DFT results

[r2SCAN+rVV10] CdZn2AsI3 (Pm, No. 6): zz component of the Cd electric-field-gradient tensor in its principal axis system = -13.5 ×10²¹ V/m², EFG asymmetry parameter η at the Cd site = 0.40, zz component of the As electric-field-gradient tensor in its principal axis system = 3.67 ×10²¹ V/m², EFG asymmetry parameter η at the As site = 0.37, absolute value of eQV_zz/h at the arsenic nucleus = 27.6 MHz, highest zero-field quadrupole resonance frequency of the As nuclei = 14.1 MHz
[r2SCAN+rVV10] NaSn2As2 (R-3m, No. 166): N(EF) including spin-orbit coupling = 0.31 per eV per atom
[r2SCAN] Zr4FeRh (I422, No. 97): unscreened plasma energy of the conduction electrons = 2.93 eV, lowest volume plasmon energy Ep = 15.79 eV, plasmonic figure of merit −ε′/ε″ at 633 nm = 0.28, solar absorptivity of the opaque material = 36 %, T_vis of a 10 nm film = 22 %, width of the energy range where the principal components of Re ε differ in sign = 0.00 eV
[PBEsol ΔSCF, scaled to measurement] calcium thiosilicate (Ca2SiS4) (P21/m, No. 11): predicted lowest Ce³⁺ 4f → 5d excitation energy = 3.02 eV
[PBEsol] YB (Cmcm, No. 63), (100) surface plane, d_slab = 3.5 Å (remark: doubtful): density of states within about 0.2 eV of the Fermi energy = 0.640 states/eV per atom
[r2SCAN] Pd6GaBi (P4/mmm, No. 123): shear modulus = 48.5 GPa, tensile modulus = 132 GPa, Poisson's ratio σ = 0.36, crystal density = 12 g cm⁻³, modulus of hydrostatic compression = 159 GPa, elastic anisotropy (universal index) = 0.46
[r2SCAN] CrFe2GaN (C2/m, No. 12): C44 = 66.0 GPa, C55 = 73.7 GPa, C66 = 75.4 GPa, C15 = -0.8 GPa, C25 = 1.0 GPa, C35 = -2.9 GPa
[SCAN+rVV10] Ti3Co2PtGe3 (R32, No. 155): density of states within about 0.4 eV of the Fermi energy = 0.502 states/eV per atom, spin polarization near EF = -7.55 %, largest atomic spin magnetic moment = 1.010 μB
[PBEsol] ZrBi (P213, No. 198), neutral zirconium interstitial (Zr_i), 32 atoms/cell: density of states within about 0.4 eV of the Fermi energy = 0.586 states/eV per atom
[r2SCAN] GdBiCr2O6 (Pmc21, No. 26): V/N = 11.4 A^3/atom
[r2SCAN] VSn2 (Fddd, No. 70): 3d orbital population per V atom (occupied states) = 4.0, vanadium 3d band centre (filled states only, Fermi level at zero) = -1.60 eV, 5s orbital population per Sn atom (occupied states) = 1.5, tin 5s band centre (filled states only, Fermi level at zero) = -7.20 eV, 5p orbital population per Sn atom (occupied states) = 2.6, tin 5p band centre (filled states only, Fermi level at zero) = -3.24 eV
[HSE06] Zn2SiO5 (Imm2, No. 44): calculated lowest direct bandgap = 4.40 eV, calculated band-gap energy (incl. SOC) = 4.38 eV
[HSE06] α-alumina, oxygen–carbon defect pair (O_i–C_Al) (remark: the host may rearrange around C_Al–O_i(+3)): pair binding energy for C_Al²⁺ + O_i⁺ → (C_Al-O_i)³⁺ (energy cost of separating the pair) = 1.30 eV
[r2SCAN+rVV10] CoGaTe3 (P-3m1, No. 164): calculated band-gap energy = 0.00 eV
[r2SCAN+rVV10] Ga2Te2Se (Cc, No. 9): conduction-band effective mass = 0.29 m₀
[r2SCAN] Tb3Cu4Si4 (Immm, No. 71): average Bader volume of Tb = 16.2 Å^3, average Bader volume of Cu = 14.3 Å^3, average Bader volume of Si = 19.7 Å^3
[r2SCAN] Sr2Mg4Sn3Ge (P-4m2, No. 115): N(EF) = 0.24 per eV per atom
[r2SCAN] Ce4Rh4Si3 (C2/c, No. 15): calculated band-gap energy = 0.00 eV
[r2SCAN] LaYRhPd (Amm2, No. 38): ρλ along the worst axis = 21.7 ×10⁻¹⁶ Ω m²
[r2SCAN] Nb3InSn (P21/m, No. 11): N(EF) = 0.48 per eV per atom
[r2SCAN+rVV10] a-Ge40As10Te43S7 (remark: a learned potential made the glass; this method failed its lab check; its conductivities tend to be low): Allen–Feldman κ at 600 K = 0.152 W m⁻¹ K⁻¹
[SCAN] TiRh3 (Pm-3m, No. 221): V/N = 13.8 A^3/atom; vs experimental value: volume 13.96 Å³/atom (diffraction)
[r2SCAN] Mg2Ga2Sn (P4/mbm): enthalpy of formation = -0.06 eV/atom
[r2SCAN] LaBO3 (Pnma), (001) surface, ending in O over La: outward displacement of the outermost O atoms relative to the slab centre = 0.06 Å